## RbAg2BiBr6 [R3]
r²SCAN + spin-orbit coupling results
VB spin splitting: 0.00 meV
linear-in-k valence-band spin-splitting parameter: 0.07 eV Å
conduction-band spin splitting Δc: 39 meV
linear spin-splitting coefficient of the conduction band: 0.26 eV Å

## Ni2SiO4 [Pnma]
Boltzmann equation in r²SCAN+U results
proportion of κ_lat due to intermode phonon tunnelling at 300 K (Boltzmann transport, r²SCAN+U): 3.04 %
average phonon linewidth-to-frequency ratio at 300 K from the Boltzmann transport equation with r2SCAN+U: 1.27 %

## Ba2Lu2O5 [Ima2], holes
r²SCAN + spin-orbit coupling results
peak thermoelectric power factor per relaxation time at 300 K for a thermopower magnitude of 100 μV/K or more: 7.0 ×10¹⁰ W/(m K² s)

## cubic Cr₃P [Pm3̄n]
DFT-r2SCAN results
g(EF): 0.65 per eV per atom

## cubic NiMgBaH₄ [P2₁3]
DFT-r2SCAN results
energy above hull (E_hull): 0.0 meV atom⁻¹
crystal binding energy relative to isolated atoms: 3.03 eV atom⁻¹
calculated density: 4.17 g/cm³

## cubic Al₃Ru₄Mo [Im3̄m], (110)-oriented surface
the study of adsorption in HSE06+D4 (starting from r²SCAN's structures) results
HSE06+D4 adsorption energy of hydrogen: -1.07 eV
CO adsorption energy (HSE06+D4): -2.42 eV
E_ads(H) − E_ads(CO) (HSE06+D4): 1.35 eV

## trigonal Zn₆RuCa₂ [P3̄m1]
DFT-r2SCAN results
per-atom electron population of the occupied Ru(4d) states: 8.1
centroid of the occupied Ru 4d PDOS (EF = 0): -1.59 eV
per-atom electron population of the occupied Zn(3d) states: 10
centroid of the occupied Zn 3d PDOS (EF = 0): -7.38 eV

## tetragonal Sr₅SeS₄ [I4/mmm]
DFT-HSE06 results
computed min. direct gap: 3.33 eV

## cubic Li₂O [Fm3̄m], +2.4% biaxial strain in (110), no Poisson relaxation
r²SCAN+D3(BJ)-ATM results
minimum optical phonon frequency ω_min at the Γ point (imaginary modes negative): 413.3 cm⁻¹
average high-frequency dielectric constant: 2.742
directionally averaged long-wavelength refractive index: 1.656
experiment: unstrained Li2O (Fm-3m): electronic permittivity 2.68 (infrared reflectivity); unstrained Li2O (cubic, Fm-3m): refractive index 1.644 (at 589 nm, 298 K)

## monoclinic Rh₆B₂P [C2/m]
DFT-r2SCAN results
hyperbolic window width: 0.00 eV
interband ε2 averaged over 800–2500 nm: 34

## NbVCSe2 [P3m1]
r²SCAN+rVV10 results
dNN(V–C): 2.12 Å
dNN(Nb–C): 2.22 Å
dNN(V–Se): 2.51 Å
dNN(Nb–Se): 2.61 Å

## MnVWTe6 [P3m1]
DFT-r2SCAN results
bulk modulus B0: 23 GPa

## monoclinic V₃LaO₉ [P2₁/m], 600 K
DFT-r2SCAN results
median free path ℓ of the phonons that carry heat: 2.9 nm
thermal-conductivity-weighted median phonon group velocity: 2.6 km s⁻¹
median lifetime of the phonons responsible for heat conduction: 1.2 ps

## Sr2Ta2O7 [Fd-3m], holes
HSE06 + spin-orbit coupling results
Seebeck coefficient α for a doping density of 1e+18/cm³ at 900 K: 797 μV/K
Seebeck coefficient α for a doping density of 1e+19/cm³ at 900 K: 599 μV/K
Seebeck coefficient α for a doping density of 1e+20/cm³ at 900 K: 400 μV/K
Seebeck coefficient α for a doping density of 1e+21/cm³ at 900 K: 205 μV/K

## Mg3NbAu4 [P4/mmm], +2% biaxial strain in the (001) plane
DFT-PBEsol results
cell volume per atom: 17 Å3/atom

## cubic RuMnV₂ [Fm3̄m]
DFT-r2SCAN results
magnetic moment: 0.0 μB/atom